Calculated properties

Task: estimate the a learned potential, harmonic, at constant volume, on a structure that the potential relaxed and DFT didn't result for PtSi2As2 [P21].
Answer: harmonic vibrational heat capacity at T = 298 K using a machine-learning force field (MLFF) 108.5 J/(mol K)

Task: estimate the PET-OMAD-S (machine-learned potential) result for Cd3HgS4 [P-4m2].
Answer: lowest zone-center optical phonon frequency (negative if imaginary) 29.73 cm⁻¹, isotropically averaged linear thermal expansion coefficient (TEC) at room temperature 3.370 10⁻⁶/K, average Grüneisen parameter at room temperature 0.389, isobaric heat capacity Cp at room temperature 186.32 J/(mol K) and entropy (298.15 K) 307.36 J/(mol K)

Q: What does PBEsol, harmonic give for Heusler Pd2HfAl [Fm-3m]?
A: The ratio of upper to lower edge frequency of the lowest phonon band gap (PBEsol, 1 if no gap) is 1.51, the ZPE (PBEsol) is 25.0 meV/atom, the S_vib (298 K, PBEsol) is 160.4 J/(mol K) and the harmonic lattice specific heat at 298 K computed with the PBEsol functional is 95.6 J/(mol K).

Q: What does PET-OMAD-S (machine-learned potential) give for YScIn2N4 [R-3m]?
A: The entropy (298.15 K) is 173.28 J/(mol K).

Task: estimate the PBEsol, quasi-harmonic to first order, at constant pressure, with the electrons' part, if any result for Zr3Nb6Ge2C7 [R-3m].
Answer: molar heat capacity Cp at room temperature using the PBEsol functional 360 J/(mol K)

Measurements on MgS (Fm-3m) at ambient pressure find a heat capacity of 45.6 J/(mol K) (298 K). Measurements on MgS (cubic, Fm-3m) at ambient pressure find a linear thermal expansion coefficient of 14.6 10⁻⁶/K. Measurements on MgS (niningerite, Fm-3m) at ambient pressure find a standard entropy of 50.3 J/(mol K) (298.15 K).
Task: estimate the PET-OMAD-S (machine-learned potential) result for rock-salt MgS [Fm-3m] (at 10 GPa).
Answer: isotropically averaged linear thermal expansion coefficient (TEC) at room temperature 16.24 10⁻⁶/K, average Grüneisen parameter at room temperature 2.308, isobaric heat capacity Cp at room temperature 44.58 J/(mol K) and entropy (298.15 K) 43.22 J/(mol K)

Q: What does PET-OMat, quasi-harmonic to first order, at constant pressure (on a structure that the potential relaxed and DFT didn't) give for ThRe2Si2 [Imma]?
A: The molar heat capacity Cp at room temperature using a machine-learning force field is 114.5 J/(mol K).

Q: What does PBEsol, harmonic give for Mg2CdZn3 [P63/mmc]?
A: The ratio of upper to lower edge frequency of the lowest phonon band gap (PBEsol, 1 if no gap) is 1, the ZPE (PBEsol) is 25.9 meV/atom and the S_vib (298 K, PBEsol) is 226.8 J/(mol K).

Q: What does a learned potential, quasi-harmonic to first order, at constant pressure, on a structure that the potential relaxed and DFT didn't give for LiPdSn [Cmcm]?
A: The molar heat capacity Cp at room temperature using a machine-learning force field is 70.8 J/(mol K).

Q: What does r2SCAN, harmonic give for Ca2Pd2Cd [Immm] (element: Cd)?
A: The ω_upper/ω_lower of the lowest phonon gap (r2SCAN, 1 if none) is 1, the phonon zero-point energy computed with the r2SCAN functional is 22.9 meV/atom, the vibrational entropy S_vib at 298 K (r2SCAN) is 202.5 J/(mol K), the cadmium phonon band centre ωav (r2SCAN) is 104 cm⁻¹, the average force constant of the Cd atoms from the r2SCAN meta-GGA is 88 N/m and the single-axis r.m.s. atomic displacement √⟨u²⟩ of Cd at T = 0 K (r2SCAN meta-GGA) is 0.0426 angstrom.

Measurements on AuCu3 (Pm-3m) find a linear thermal expansion coefficient of 15.9 10⁻⁶/K (Cu3Au I, ordered, 293 K), a heat capacity of 24.5 J/(mol K) for Cu0.75Au0.25 (298.15 K, isothermal calorimetry) and a standard entropy of 37.15 J/(mol K) for Cu0.75Au0.25 (S(298.15 K) - S(0) from isothermal calorimetry).
Q: What does PBEsol give for L12 AuCu3 [Pm-3m]?
A: The lowest zone-center optical phonon frequency (negative if imaginary) is 126.3 cm⁻¹, the isotropically averaged linear thermal expansion coefficient (TEC) at room temperature is 13.80 10⁻⁶/K, the average Grüneisen parameter at room temperature is 2.262, the isobaric heat capacity Cp at room temperature is 98.68 J/(mol K) and the entropy (298.15 K) is 143.20 J/(mol K).

Q: What does PET-OMAD-S (machine-learned potential) give for Sr2SeS [P4/mmm]?
A: The isotropically averaged linear thermal expansion coefficient (TEC) at room temperature is 13.42 10⁻⁶/K, the average Grüneisen parameter at room temperature is 1.380, the isobaric heat capacity Cp at room temperature is 97.68 J/(mol K) and the entropy (298.15 K) is 151.88 J/(mol K).

Q: What does PBEsol, quasi-harmonic to first order, at constant pressure, with the electrons' part, if any give for Mo4Ni3Al5B4 [Pmmm]?
A: The molar heat capacity Cp at room temperature using the PBEsol functional is 333 J/(mol K).

When CuI (F-43m) is measured, the standard entropy is 96.7 J/(mol K) (298 K).
Task: estimate the PBEsol result for wurtzite CuI [P63mc].
Answer: entropy (298.15 K) 89.02 J/(mol K)

Q: What does a learned potential, harmonic, at constant volume, on a structure that the potential relaxed and DFT didn't give for CaNi2B2N [I4/mmm]?
A: The harmonic vibrational heat capacity at T = 298 K using a machine-learning force field (MLFF) is 112.2 J/(mol K).

In experiments on LaSe (Fm-3m), the heat capacity is 11.757 cal/(mol K) (298 K).
Q: What does r2SCAN+rVV10, quasi-harmonic to first order, at constant pressure, with the electrons' part, if any give for B1 LaSe?
A: The r2SCAN isobaric heat capacity at room temperature is 49.8 J/(mol K).

Task: estimate the PET-OMAD, harmonic (on a structure that the potential relaxed and DFT didn't) result for AgInTe2 [I-42d] (element: Ag).
Answer: ω_upper/ω_lower of the lowest phonon gap (MLIP, 1 if none) 1.11, vibrational zero-point energy calculated with a machine learning force field 19.3 meV/atom, vibrational entropy at 298 K by a learned potential 187.6 J/(mol K), harmonic vibrational heat capacity at T = 298 K using a machine-learning force field (MLFF) 97.2 J/(mol K), Ag phonon band center (MLIP) 84 cm⁻¹ and MLIP-predicted per-axis RMS thermal displacement of Ag atoms at 298 K 0.167 angstrom

As measured, MgB2 (P6/mmm) has a linear thermal expansion coefficient of 8.1 10⁻⁶/K, a linear thermal expansion coefficient of 5.4 10⁻⁶/K (in the basal plane, 250 K, neutron powder diffraction), a linear thermal expansion coefficient of 11.4 10⁻⁶/K (along c, 250 K, neutron powder diffraction) and a heat capacity of 47.8 J/(mol K) (298 K).
Task: estimate the PET-OMAD-S (machine-learned potential) result for AlB2-type MgB2 [P6/mmm].
Answer: lowest zone-center optical phonon frequency (negative if imaginary) 326.8 cm⁻¹, isotropically averaged linear thermal expansion coefficient (TEC) at room temperature 5.572 10⁻⁶/K, in-plane (⊥ c) coefficient of linear thermal expansion at room temperature 5.252 10⁻⁶/K, αc at room temperature 6.211 10⁻⁶/K, average Grüneisen parameter at room temperature 0.887 and isobaric heat capacity Cp at room temperature 48.15 J/(mol K)

Experimentally, MgSiO3 (akimotoite, R-3) at ambient pressure has a standard entropy of 54.013 J/(mol K) (298 K).
Task: estimate the PBEsol result for MgSiO3 ilmenite (at 3 GPa).
Answer: entropy (298.15 K) 53.20 J/(mol K)

Q: What does PBEsol give for NbCo2Al [P4/mmm]?
A: The lowest zone-center optical phonon frequency (negative if imaginary) is 166.2 cm⁻¹, the isotropically averaged linear thermal expansion coefficient (TEC) at room temperature is 8.895 10⁻⁶/K, the average Grüneisen parameter at room temperature is 1.836, the isobaric heat capacity Cp at room temperature is 93.04 J/(mol K) and the entropy (298.15 K) is 107.60 J/(mol K).

In experiments on CaO (Fm-3m), the linear thermal expansion coefficient is 13.12 10⁻⁶/K (298 to 1273 K), the Grüneisen parameter is 1.31, the heat capacity is 42.8 J/(mol K) (lime, 298 K) and the standard entropy is 38.1 J/(mol K) (cubic, 298 K).
Q: What does PET-OMAD-S (machine-learned potential) give for rock-salt CaO?
A: The isotropically averaged linear thermal expansion coefficient (TEC) at room temperature is 12.00 10⁻⁶/K, the average Grüneisen parameter at room temperature is 1.524, the isobaric heat capacity Cp at room temperature is 43.10 J/(mol K) and the entropy (298.15 K) is 41.26 J/(mol K).

Task: estimate the PET-MAD, harmonic (on a structure that the potential relaxed and DFT didn't) result for K3Ba2Bi2H [I-4m2] (element: Ba).
Answer: ω_upper/ω_lower of the lowest phonon gap (MLIP, 1 if none) 3.03, vibrational zero-point energy calculated with a machine learning force field 29.7 meV/atom, vibrational entropy at 298 K by a learned potential 368.0 J/(mol K), harmonic vibrational heat capacity at T = 298 K using a machine-learning force field (MLFF) 182.4 J/(mol K), Ba phonon band center (MLIP) 61 cm⁻¹ and MLIP-predicted per-axis RMS thermal displacement of Ba atoms at 298 K 0.158 angstrom

Task: estimate the PET-OMAD-S (machine-learned potential) result for Li4Zn4PN3 [P-43m].
Answer: isotropically averaged linear thermal expansion coefficient (TEC) at room temperature 18.62 10⁻⁶/K, average Grüneisen parameter at room temperature 1.849, isobaric heat capacity Cp at room temperature 248.8 J/(mol K) and entropy (298.15 K) 250.3 J/(mol K)

Task: estimate the r2SCAN, harmonic, at constant volume result for TaOsSb [F-43m] (element: Sb).
Answer: harmonic heat capacity CV at 298 K (r2SCAN) 71.1 J/(mol K)